r2SCAN meta-GGA gives substitutional Zr on the Pd site (Zr_Pd) (site 3 of 3) in vysotskite (palladium(II) sulfide) (substitution level 1/16) a lattice constant a of 6.511 Å, a c-axis lattice parameter of 6.667 Å, a mean distance between the dopant and its 4 nearest neighbours of 2.547 Å and a change in average atomic volume of 1.621 %.

r2SCAN meta-GGA predicts that Ba2SrPbSe4 (space group No. 10) (+1.5% isotropic strain within the (001) plane) has a lattice constant a of 7.988 Å, a b of 4.624 Å, a c-axis lattice parameter of 7.808 Å, a mass per unit volume of 5.426 g/cm3, an average nearest-neighbour interatomic distance of 3.203 Å and a smallest first-neighbour distance of barium of 3.293 Å.

r2SCAN meta-GGA gives HfFeCoGa (space group No. 216) a lattice constant a of 5.958 Å, a mass per unit volume of 11.40 g/cm3 and an average nearest-neighbour interatomic distance of 2.580 Å.

r2SCAN meta-GGA gives alpha-Ga4GeO8 (space group C2/m) (+1.5% uniaxial strain along [010]) a lattice constant a of 12.16 Å, a b of 3.057 Å, a c-axis lattice parameter of 9.382 Å, a mass per unit volume of 5.574 g/cm3, an average nearest-neighbour interatomic distance of 1.858 Å and a smallest first-neighbour distance of oxygen of 1.833 Å. Experimentally, Ga4GeO8 (C2/m) has a = 12.169, b = 3.005, c = 9.414 Å (diffraction, on the paper's own axes).

r2SCAN meta-GGA gives Rh2Zn4GeSi (space group No. 187) a lattice constant a of 4.082 Å, a c-axis lattice parameter of 8.206 Å, a mass per unit volume of 7.966 g/cm3 and an average nearest-neighbour interatomic distance of 2.495 Å.

revPBE gives antifluorite lithium selenide a lattice constant a of 6.081 Å. In the lab, Li2Se (Fm-3m) shows a = 6.001 Å (anti-fluorite, 298 K).

r2SCAN meta-GGA gives BaCaNi2Ru2Ge4 (space group C222) a lattice constant a of 5.762 Å, a b of 11.32 Å, a c-axis lattice parameter of 5.779 Å, a mass per unit volume of 6.938 g/cm3 and an average nearest-neighbour interatomic distance of 2.568 Å.

DFT (PBEsol) predicts that substitutional La on the Pu site (La_Pu) in plutonium trihydride (PuH3) (space group No. 194) (substitution level 1/6) has a lattice constant a of 3.718 Å, a c-axis lattice parameter of 6.614 Å, a mean distance between the dopant and its 11 nearest neighbours of 2.387 Å and a change in average atomic volume of 3.501 %.

DFT (PBEsol) gives substitutional W on the Mo site (W_Mo) in cubic Mo4GaS8 (x_W = 6.25%) a lattice constant a of 9.666 Å, a mean distance between the dopant and its 9 nearest neighbours of 2.567 Å and a change in average atomic volume of 0.024 %.

rev-vdW-DF2 predicts that Hf2VS6 (space group No. 148) (-3% isotropic strain within the (0001) plane) has a lattice constant a of 5.881 Å, a c-axis lattice parameter of 17.44 Å, a mass per unit volume of 5.723 g/cm3, an average nearest-neighbour interatomic distance of 2.417 Å, a smallest first-neighbour distance of vanadium of 2.393 Å and a longest V bond length in the first coordination shell of 2.393 Å.

r2SCAN meta-GGA gives InGaAl2P4 (space group No. 38) a lattice constant a of 3.941 Å, a b of 7.896 Å, a c-axis lattice parameter of 11.13 Å, a mass per unit volume of 3.475 g/cm3 and an average nearest-neighbour interatomic distance of 2.384 Å.

HSE06 hybrid DFT predicts that K2BaTa2O7 (space group No. 139) has a lattice constant a of 4.007 Å, a c-axis lattice parameter of 22.02 Å, a mass per unit volume of 6.474 g/cm3, an average nearest-neighbour interatomic distance of 2.157 Å, a smallest first-neighbour distance of oxygen of 1.836 Å and a longest O bond length in the first coordination shell of 2.167 Å.

optB88-vdW gives NaSb (space group No. 14) a lattice constant a of 6.768 Å, a b of 6.341 Å, a c-axis lattice parameter of 12.459 Å and an interaxial angle β of 117.06 deg. In the lab, it shows a = 6.8, b = 6.34, c = 12.48 Å (experimental cell quoted from Crystal Structures 1, on the paper's own axes).

r2SCAN meta-GGA gives Sc2TaNbO8 (space group No. 3) a lattice constant a of 4.822 Å, a b of 5.698 Å and a c-axis lattice parameter of 5.114 Å.

r2SCAN meta-GGA predicts that In8N4P2SbAs (space group Cm) has a lattice constant a of 26.45 Å, a b of 3.862 Å, a c-axis lattice parameter of 6.750 Å, a mass per unit volume of 5.963 g/cm3, an average nearest-neighbour interatomic distance of 2.323 Å and a ∠(a, c) of the conventional cell of 95.08 deg.

HSE06 hybrid DFT predicts that LaAuSO2 (space group No. 4) (-3.6% isotropic strain within the (001) plane) has a lattice constant a of 3.901 Å, a b of 6.597 Å, a c-axis lattice parameter of 7.719 Å, a mass per unit volume of 6.824 g/cm3, an average nearest-neighbour interatomic distance of 2.121 Å and a smallest first-neighbour distance of sulfur of 2.318 Å.

r2SCAN-L gives empressite (AgTe) a lattice constant a of 20.286 Å, a b of 8.991 Å and a c-axis lattice parameter of 4.768 Å. As measured, AgTe (Pnma) has a = 20.1, b = 8.882, c = 4.614 Å (diffraction, on the paper's own axes).

r2SCAN meta-GGA predicts that Zr2InAl (space group No. 123) has a lattice constant a of 3.074 Å, a c-axis lattice parameter of 8.714 Å, a mass per unit volume of 6.537 g/cm3, an average nearest-neighbour interatomic distance of 2.987 Å and a shortest interatomic distance of 2.958 Å.

r2SCAN meta-GGA predicts that Ti2Pt2Cu2InAl (space group No. 115) has a lattice constant a of 4.341 Å, a c-axis lattice parameter of 6.389 Å, a mass per unit volume of 10.41 g/cm3 and an average nearest-neighbour interatomic distance of 2.657 Å.

rev-vdW-DF2 gives sulfurous dichloride (SOCl2) (space group No. 14) (under 1 GPa pressure) a lattice constant a of 8.528 Å, a b of 5.643 Å, a c-axis lattice parameter of 7.267 Å, a mass per unit volume of 2.293 g/cm3 and an average nearest-neighbour interatomic distance of 1.791 Å.

BLYP predicts that TiFe (space group Pm-3m) has a lattice constant a of 2.985 Å. As measured, TiFe (Pm-3m) has a = 2.976 Å.

r2SCAN meta-GGA predicts that Fe3Pd3Mn2 (space group No. 47) (+1.6% isotropic strain within the (001) plane) (remark: not the ground state) has a lattice constant a of 3.565 Å, a b of 4.003 Å, a c-axis lattice parameter of 8.006 Å, a mass per unit volume of 8.672 g/cm3, an average nearest-neighbour interatomic distance of 2.668 Å and a smallest first-neighbour distance of iron of 2.661 Å.

r2SCAN+D3(BJ) gives Zr3S2Se2Te2 (space group No. 164) a lattice constant a of 3.808 Å, a c-axis lattice parameter of 18.86 Å, a mass per unit volume of 5.263 g/cm3, an average nearest-neighbour interatomic distance of 2.680 Å, a smallest first-neighbour distance of sulfur of 2.552 Å and a longest S bond length in the first coordination shell of 2.552 Å.

PBE+D3 predicts that strontium thiogallate (SrGa2S4) (space group No. 70) has a lattice constant a of 12.199 Å, a b of 20.454 Å and a c-axis lattice parameter of 20.723 Å. In the lab, it shows a = 12.222, b = 20.501, c = 20.843 Å (orthorhombic layered, single crystal, 293 K, Fddd setting, single-crystal XRD, on the paper's own axes).

r2SCAN meta-GGA gives C substituting for N (next to 3 Hf and 3 Nb) in HfTiNbN3 (space group P3m1) (1 in 27) a lattice constant a of 3.123 Å, a c-axis lattice parameter of 7.597 Å, a mean distance between the dopant and its 6 nearest neighbours of 2.181 Å and a change in average atomic volume of 0.522 %.

r2SCAN meta-GGA gives hafnium mononitride (HfN) (space group No. 189) (+1.5% isotropic strain within the (0001) plane) a lattice constant a of 5.459 Å, a c-axis lattice parameter of 3.004 Å, a mass per unit volume of 12.37 g/cm3, an average nearest-neighbour interatomic distance of 2.210 Å, a smallest first-neighbour distance of hafnium of 2.194 Å and a longest Hf bond length in the first coordination shell of 2.242 Å. In the lab, unstrained HfN (Fm-3m) shows a density of 13840 kg/m³.

AM05 predicts that Hf3Si2 (space group P4/mbm) has a lattice constant a of 6.979 Å and a c-axis lattice parameter of 3.597 Å. Experimentally, it has a = 6.988, c = 3.675 Å (X-ray diffraction).

r2SCAN meta-GGA gives LaScCu4 (space group No. 191) a lattice constant a of 4.248 Å and a c-axis lattice parameter of 6.908 Å.

rev-vdW-DF2 predicts that half-Heusler HfPdSn (space group No. 216) has a lattice constant a of 6.320 Å. Measurements on it find a = 6.299 Å (diffraction).

HSE06 hybrid DFT predicts that substitutional In on the Ge site (In_Ge) (site 1 of 2) in Al2Ge2O7 (space group No. 11) (substitution level 1/8) has a lattice constant a of 4.958 Å, a b of 6.786 Å, a c-axis lattice parameter of 7.705 Å, a mean distance between the dopant and its 4 nearest neighbours of 2.062 Å and a change in average atomic volume of 1.409 %.

HSE06 hybrid DFT gives cesium aluminum chloride (CsAlCl4) (space group No. 62) a lattice constant a of 11.92 Å, a b of 7.253 Å and a c-axis lattice parameter of 9.633 Å. Experiment gives it a = 11.641, b = 7.116, c = 9.373 Å (diffraction, on the paper's own axes).

r2SCAN+rVV10 gives ZrHfS3Te (space group No. 156) (-0.5% isotropic strain within the (0001) plane) a lattice constant a of 3.706 Å, a c-axis lattice parameter of 12.48 Å, a mass per unit volume of 5.519 g/cm3, an average nearest-neighbour interatomic distance of 2.606 Å, a smallest first-neighbour distance of zirconium of 2.530 Å and a longest Zr bond length in the first coordination shell of 2.530 Å.